DFT results

[r2SCAN shifted to the HSE06 gap] CuAuF5 (P-1): refractive index at 589 nm (at 40° from a) = 1.63, refractive index at 589 nm (at 38° from b) = 1.96, refractive index at 589 nm (at 32° from c) = 2.02
[HSE06+SOC] In0.6875Ga0.3125As0.5P0.5–In0.9375Ga0.0625As0.25P0.75 heterointerface, strained to InP (001): electron barrier from the first layer into the second = 0.051 eV, hole barrier from the first layer into the second = 0.116 eV, calculated first layer's gap = 0.945 eV, calculated second layer's gap = 1.113 eV
[r²SCAN] Sc3Ni3Ga (Cmcm): interband ε2 (3 eV) = 12, interband ε2 (5 eV) = 7.1
[PBEsol+DMFT] Ti2MoRh (Fm-3m): largest lasting moment of a d shell in the paramagnet = 0.148 μB, largest instantaneous moment of a d shell = 1.720 μB, mass enhancement of the quasiparticles = 1.129
[r2SCAN-L] KBaAs (F-43m): formation energy = -0.9 eV/atom
[LDA] SnPtTe4 (C2/m): density of states within about 0.2 eV of the Fermi level = 0.229 states/eV per atom
[r²SCAN] TiCoPdSn (I-4m2): interband ε2 (3 eV) = 22, interband ε2 (5 eV) = 10
[r2SCAN+U] schafarzikite (FeSb2O4): hole mass (along c) = 42 m_e
[r²SCAN] SrCa2Mg2Ga2 (R-3m): formation energy = -0.3 eV/atom
[r²SCAN] Sc5CBi2Sb (P4/mmm): sizes of spin moments (with spin-orbit coupling, Sc) = 0.16 μB, net spin moment (with spin-orbit coupling) = 1.49 μB per formula unit
[r²SCAN] Sr3In2Sn (Cmmm): wavelength (dip in reflectance) = 530 nm, reflectance (dip in reflectance) = 49 %
[r²SCAN] BaTaS3 (Pm-3m): volume = 23 Å³/atom [expt.: BaTaS3 (P63/mmc): volume 23.31 Å³/atom (diffraction)]
[r²SCAN] CaAu2Al (Pnma): interband ε2 (0.5 eV) = 52, interband ε2 (0.75 eV) = 56, interband ε2 (1 eV) = 44, interband ε2 (1.25 eV) = 28, interband ε2 (1.5 eV) = 24, interband ε2 (2 eV) = 17
[r²SCAN] LaAlSe2 (Pm), at 600 K: lattice thermal conductivity within one 100 nm grain (a) = 2.0 W/(m K), lattice thermal conductivity within one 100 nm grain (b) = 2.7 W/(m K), lattice thermal conductivity within one 100 nm grain (c) = 2.1 W/(m K)
[r2SCAN+rVV10] cubic GaAs(111)B/hexagonal BaAgP(0001) stack: work of separation = 1.41 J/m², shortest distance across = 2.34 Å, interface dipole = 3.04 eV
[r2SCAN+U] Ca4Mn2O7 (Cmce): highest phonon frequency = 793 cm-1, highest longitudinal phonon frequency at gamma = 793 cm-1, mean phonon frequency = 324 cm-1, Debye temperature of the mean phonon frequency = 621 K, widest phonon gap = 0 cm-1, zero point energy = 60.2 meV/atom